Calculated properties

Compound & Symmetry & Theory & Remark & Result & experiment \\
\hline
Cr5Co11Ga8 & P-42m & r²SCAN & the magnetic order is undecided & highest magnetic moment on any atom 2.66 μ_B; saturation magnetisation μ_0M_s 0.43 T; absolute spin polarisation at the Fermi level 56 % & - \\
ZnNi2GeO5 & R-3m & r²SCAN+U & - & highest magnetic moment on any atom 1.71 μ_B; saturation magnetisation μ_0M_s 0.13 T; energy change from FM to the most stable non-FM ordering -6 meV per magnetic atom & - \\
Ca38Mn7Bi15N15 (calcium manganese bismuth nitride) & C2/m & r²SCAN+rVV10 & - & highest magnetic moment on any atom 3.79 μ_B; saturation magnetisation μ_0M_s 0.00 T; energy change from FM to the most stable non-FM ordering -103 meV per magnetic atom & - \\
LiLa2OsO6 (lithium lanthanum osmium oxide) & P21/c & r²SCAN & - & highest magnetic moment on any atom 1.33 μ_B; saturation magnetisation μ_0M_s 0.00 T; energy change from FM to the most stable non-FM ordering -22 meV per magnetic atom & ordered moment = 1.81 μB (for Os, at 3.5 K, by neutron diffraction, on a powder) \\
Sr3PbNiO6 (strontium lead nickel oxide) & R-3c & r²SCAN & - & highest magnetic moment on any atom 1.61 μ_B; saturation magnetisation μ_0M_s 0.00 T; energy change from FM to the most stable non-FM ordering -2 meV per magnetic atom & - \\
AgMnF6 (silver manganese fluoride) & P-1 & r²SCAN+U & - & highest magnetic moment on any atom 2.46 μ_B; saturation magnetisation μ_0M_s 0.23 T; energy change from FM to the most stable non-FM ordering -18 meV per magnetic atom & - \\
Cu5NbO4 (copper niobium oxide) & P2/c & r²SCAN & the magnetic order is undecided & highest magnetic moment on any atom 0.33 μ_B; saturation magnetisation μ_0M_s 0.00 T; absolute spin polarisation at the Fermi level 0.00 %; energy change from FM to the most stable non-FM ordering -2 meV per magnetic atom & - \\
MgFeSi2O6 & C2/c & r²SCAN+U & - & highest magnetic moment on any atom 3.47 μ_B; saturation magnetisation μ_0M_s 0.00 T; energy change from FM to the most stable non-FM ordering -1 meV per magnetic atom & - \\
LiNiMnO4 & Imma & HSE06 & - & highest magnetic moment on any atom 2.62 μ_B; saturation magnetisation μ_0M_s 0.71 T & - \\
ThFe2B2 & Cmmm & r²SCAN & - & highest magnetic moment on any atom 1.53 μ_B; saturation magnetisation μ_0M_s 0.00 T; absolute spin polarisation at the Fermi level 0.00 %; energy change from FM to the most stable non-FM ordering -33 meV per magnetic atom & - \\
MnTcO4 & P2/c & r²SCAN & - & highest magnetic moment on any atom 2.44 μ_B; saturation magnetisation μ_0M_s 0.00 T & - \\
SrRuO(O2)2 & P4/mcc & r²SCAN+U & - & highest magnetic moment on any atom 0.98 μ_B; saturation magnetisation μ_0M_s 0.00 T; energy change from FM to the most stable non-FM ordering -243 meV per magnetic atom & - \\